* tetragonal CaScGe in #129: r2SCAN+rVV10 total magnetic moment per atom 0.33 μB/atom
* UPTe in I4/mmm: r2SCAN+rVV10 total magnetic moment per atom 0.00 μB/atom; vs experimental value: saturation moment per atom = 0.4567 μB (5 K, spontaneous moment from easy-axis magnetisation)
* tetragonal CoBe12 in #139: DFT-PBE total magnetic moment per atom 0.00 μB/atom
* Mg2CdP2 in P-3m1: r2SCAN+rVV10 total magnetic moment per atom 0.00 μB/atom
* tetragonal Lu2Pd4ZnSn in #123: DFT-PBE total magnetic moment per atom 0.00 μB/atom
* LaSbTe in P4/nmm: DFT-r2SCAN total magnetic moment per atom 0.00 μB/atom
* ZnHfO3 in R-3: DFT-HSE06 total magnetic moment per atom 0.00 μB/atom
* tetragonal ScGeTe in #129: DFT-PBE total magnetic moment per atom 0.00 μB/atom
* orthorhombic LiCrMoO4 in #20: r2SCAN+U total magnetic moment per atom 0.00 μB/atom
* rhombohedral MgNbF6: DFT-r2SCAN (remark: the magnetic order is undecided) total magnetic moment per atom 0.12 μB/atom
* hexagonal Nb3PTe3 in #176: DFT-r2SCAN total magnetic moment per atom 0.00 μB/atom
* tetragonal Mn2MoGe in #139: DFT-r2SCAN total magnetic moment per atom 0.00 μB/atom
* orthorhombic Sc2Pt2Hg in #59: r2SCAN+rVV10 total magnetic moment per atom 0.00 μB/atom
* orthorhombic Ag2PbBr4 in #65: DFT-r2SCAN total magnetic moment per atom 0.00 μB/atom
* monoclinic MnFe2AlO4(OH)4 in #4: DFT-r2SCAN total magnetic moment per atom 0.00 μB/atom
* half-Heusler ZrCoSb in #216, at the lattice parameters of ZrCoBi: DFT (LDA) total magnetic moment per atom 0.00 μB/atom
* triclinic Bi2CoO2F4 in #2: r2SCAN+U total magnetic moment per atom 0.00 μB/atom
* monoclinic NaBeP in #12: DFT-HSE06 total magnetic moment per atom 0.00 μB/atom
* TiS in P-6m2: DFT-r2SCAN total magnetic moment per atom 0.00 μB/atom
* orthorhombic KVMoF6 in #46: r2SCAN+U (remark: the magnetic order is undecided) total magnetic moment per atom 0.33 μB/atom
* rhombohedral Ba(BH4)I in #160: DFT-r2SCAN total magnetic moment per atom 0.00 μB/atom
* Rb2O2 in P-62m: DFT-r2SCAN total magnetic moment per atom 0.00 μB/atom
* orthorhombic MnWI5 in #67: r2SCAN+U total magnetic moment per atom 0.00 μB/atom
* Rb4OBr2 in I4/mmm: r2SCAN+rVV10 total magnetic moment per atom 0.00 μB/atom
* orthorhombic RuNbO4 in #65, [100]–[010] shear strain: +2.25%: DFT-PBEsol total magnetic moment per atom 0.16 μB/atom
* L21 Fe2TiAl: DFT-PBE total magnetic moment per atom 0.23 μB/atom; vs experimental value: Fe2TiAl (phase not stated): saturation moment per atom = 0.0275 μB (4.2 K)
* cubic Ti2NbCu in #225: DFT-r2SCAN total magnetic moment per atom 0.00 μB/atom
* Cs2MgCdBr6 in Fm-3m: r2SCAN+rVV10 total magnetic moment per atom 0.00 μB/atom
* orthorhombic Ag2BiSbSe4 in #74: r2SCAN+rVV10 total magnetic moment per atom 0.00 μB/atom
* rhombohedral Ba2Cd2P in #166: DFT-r2SCAN total magnetic moment per atom 0.00 μB/atom
* Sr6Sb3Cl in R-3c: r2SCAN+rVV10 total magnetic moment per atom 0.00 μB/atom
* PbTa2O6 in P-31m: DFT-HSE06 total magnetic moment per atom 0.00 μB/atom